compound	space group	case	measured	functional	remark	result
Ti₂TaNi	P4/mmm	(110) facet, 4.2 Å film	-	PBEsol+DMFT	-	electronic specific heat coefficient 15.292 mJ/(mol K²)
CsBr	R3m	-	CsBr (Pm-3m): standard entropy = 113.1 J/(mol K) (298.15 K, evaluated compilation)	PBEsol	-	entropy S at T = 298.15 K 116.58 J/(mol K)
Rb₂SiS₃	C2/m	element: Si	-	r²SCAN, harmonic, at constant volume	-	r2SCAN harmonic phonon heat capacity at 298 K 133.8 J/(mol K)
Ba₂YAg₅S₆	C2/m	-	-	r2SCAN	-	vib. entropy (50 K) 98 J/(mol K); vib. entropy (100 K) 234 J/(mol K); vib. entropy (200 K) 430 J/(mol K); vib. entropy (298 K) 560 J/(mol K); vib. entropy (600 K) 797 J/(mol K); vib. entropy (1000 K) 974 J/(mol K)
Cr₂Co₃Cu	P4/mmm	-	-	PBEsol+DMFT	-	electronic specific heat coefficient 26.976 mJ/(mol K²)
TiTaW₄	Cmmm	-	-	r2SCAN	-	E_hull 14 meV atom⁻¹; cohesion energy 7.50 eV atom⁻¹; Fermi-level density of states 0.67 per eV per atom; bare Sommerfeld coefficient 9.42 mJ/(mol K²); mass per unit volume 16.48 g/cc; ΔEf with SOC -0.070 eV atom⁻¹
Ni₈As₂P	C2/m	-0.8% biaxial strain in the (001) plane	-	PBEsol+DMFT	-	electronic specific heat coefficient 14.05 mJ/(mol K²)
Nb₅Mn	Cmmm	-	-	PBEsol+DMFT	-	electronic specific heat coefficient 15.702 mJ/(mol K²)
CoPt₂AgAl₄	Pmmm	-	-	PBEsol+DMFT	-	electronic specific heat coefficient 14.888 mJ/(mol K²)
YIrSi	P4/nmm	-	-	r2SCAN	-	E_hull 68 meV atom⁻¹; cohesion energy 6.38 eV atom⁻¹; Fermi-level density of states 0.38 per eV per atom; bare Sommerfeld coefficient 2.67 mJ/(mol K²); mass per unit volume 9.04 g/cc; ΔEf with SOC -1.061 eV atom⁻¹
ZrPdGe	Pnma	-	-	r2SCAN	-	vib. entropy (50 K) 7.5 J/(mol K); vib. entropy (100 K) 30.9 J/(mol K); vib. entropy (200 K) 71.1 J/(mol K); vib. entropy (298 K) 98.4 J/(mol K); vib. entropy (600 K) 149.1 J/(mol K); vib. entropy (1000 K) 187.2 J/(mol K)
CoPt2Pd	P4/mmm	-	-	PBEsol+DMFT	-	electronic specific heat coefficient 45.48 mJ/(mol K²)
Sr2Au12Zn5	R-3m	-	-	r2SCAN	-	E_hull 33 meV atom⁻¹; cohesion energy 3.12 eV atom⁻¹; Fermi-level density of states 0.33 per eV per atom; bare Sommerfeld coefficient 14.8 mJ/(mol K²); mass per unit volume 13.26 g/cc; ΔEf with SOC -0.385 eV atom⁻¹
CaAlO(BO3)	Ccc2	-	-	r²SCAN, harmonic, at constant volume	-	r2SCAN harmonic phonon heat capacity at 298 K 111.3 J/(mol K)
Ba₂CoAgC	P4/mmm	-	-	PBEsol+DMFT	-	electronic specific heat coefficient 20.160 mJ/(mol K²)
a-Zr–Ti–Ni (54 at.% Zr, 24 at.% Ti and 22 at.% Ni)	-	-	-	r2SCAN	a learned potential made the glass	DOS(EF) 1.1 per eV per atom; band-structure Sommerfeld coefficient γ_band 3.1 ×10⁻⁴ k_B/K per atom
Zr₃Ti₃CoSeS	P-6	-	-	PBEsol+DMFT	-	electronic specific heat coefficient 16.254 mJ/(mol K²)
VNiRuIr	Pmmm	-	-	r2SCAN	-	E_hull 0.0 meV atom⁻¹; cohesion energy 6.01 eV atom⁻¹; Fermi-level density of states 0.52 per eV per atom; bare Sommerfeld coefficient 4.88 mJ/(mol K²); mass per unit volume 13.14 g/cc; ΔEf with SOC -0.329 eV atom⁻¹
NiPt₂Cu₃	Pmmm	-	-	PBEsol+DMFT	-	electronic specific heat coefficient 24.258 mJ/(mol K²)
amorphous As30Ge20Te50	-	-	-	r²SCAN+rVV10	a learned potential made the glass	phonon entropy at room temperature 5.36 k_B per atom; ZPVE 22.6 meV atom⁻¹
LiSrGa	I4/mmm	-	-	r2SCAN	-	E_hull 0.0 meV atom⁻¹; cohesion energy 2.43 eV atom⁻¹; Fermi-level density of states 0.32 per eV per atom; bare Sommerfeld coefficient 2.28 mJ/(mol K²); mass per unit volume 3.46 g/cc
La2Mo2Ge2C	C2/m	-	-	r2SCAN	-	E_hull 29 meV atom⁻¹; cohesion energy 5.49 eV atom⁻¹; Fermi-level density of states 0.28 per eV per atom; bare Sommerfeld coefficient 4.55 mJ/(mol K²); mass per unit volume 7.39 g/cc
Mg5RhAg	P4/mmm	-	-	PBEsol+DMFT	-	electronic specific heat coefficient 6.216 mJ/(mol K²)
Pd4Sb	P-1	-	-	r2SCAN	-	E_hull 6 meV atom⁻¹; cohesion energy 4.14 eV atom⁻¹; Fermi-level density of states 0.46 per eV per atom; bare Sommerfeld coefficient 5.40 mJ/(mol K²); mass per unit volume 11.27 g/cc; ΔEf with SOC -0.346 eV atom⁻¹
Zr₆NiPb₂	P-62m	-	-	r2SCAN	-	E_hull 0.0 meV atom⁻¹; cohesion energy 5.28 eV atom⁻¹; Fermi-level density of states 0.86 per eV per atom; bare Sommerfeld coefficient 18.36 mJ/(mol K²); mass per unit volume 8.53 g/cc; ΔEf with SOC -0.349 eV atom⁻¹
TiV₃W₄	Pmmm	-	-	r2SCAN	-	E_hull 61 meV atom⁻¹; cohesion energy 6.34 eV atom⁻¹; Fermi-level density of states 1.03 per eV per atom; bare Sommerfeld coefficient 19.36 mJ/(mol K²); mass per unit volume 13.17 g/cc; ΔEf with SOC -0.012 eV atom⁻¹
La₆FeTe₂	P-62m	-	-	r²SCAN+rVV10	-	E_hull 75 meV atom⁻¹; cohesion energy 4.67 eV atom⁻¹; Fermi-level density of states 0.90 per eV per atom; bare Sommerfeld coefficient 19.08 mJ/(mol K²); mass per unit volume 6.86 g/cc; ΔEf with SOC -0.748 eV atom⁻¹
PdHBr4	C2/c	-	-	r²SCAN+rVV10	-	E_hull 79 meV atom⁻¹; cohesion energy 2.36 eV atom⁻¹; Fermi-level density of states 0.28 per eV per atom; bare Sommerfeld coefficient 4.02 mJ/(mol K²); mass per unit volume 4.26 g/cc
BaCuTeO₆	P312	(11-20) facet, 5.1 Å film	-	PBEsol+DMFT	-	electronic specific heat coefficient 44.010 mJ/(mol K²)
Ba₂AuNpS₅	Cmc2₁	-	-	r²SCAN+rVV10	-	E_hull 68 meV atom⁻¹; cohesion energy 4.88 eV atom⁻¹; Fermi-level density of states 0.18 per eV per atom; bare Sommerfeld coefficient 3.87 mJ/(mol K²); mass per unit volume 6.21 g/cc; ΔEf with SOC -1.710 eV atom⁻¹
LaY₂Ni₆	P6/mmm	-	-	r2SCAN	-	E_hull 35 meV atom⁻¹; cohesion energy 4.76 eV atom⁻¹; Fermi-level density of states 0.40 per eV per atom; bare Sommerfeld coefficient 8.46 mJ/(mol K²); mass per unit volume 6.96 g/cc
Cu₃TaTeS₃	R3m	-	-	r2SCAN	-	vib. entropy (50 K) 33.6 J/(mol K); vib. entropy (100 K) 95.2 J/(mol K); vib. entropy (200 K) 196.8 J/(mol K); vib. entropy (298 K) 267.2 J/(mol K); vib. entropy (600 K) 400.0 J/(mol K); vib. entropy (1000 K) 500.8 J/(mol K)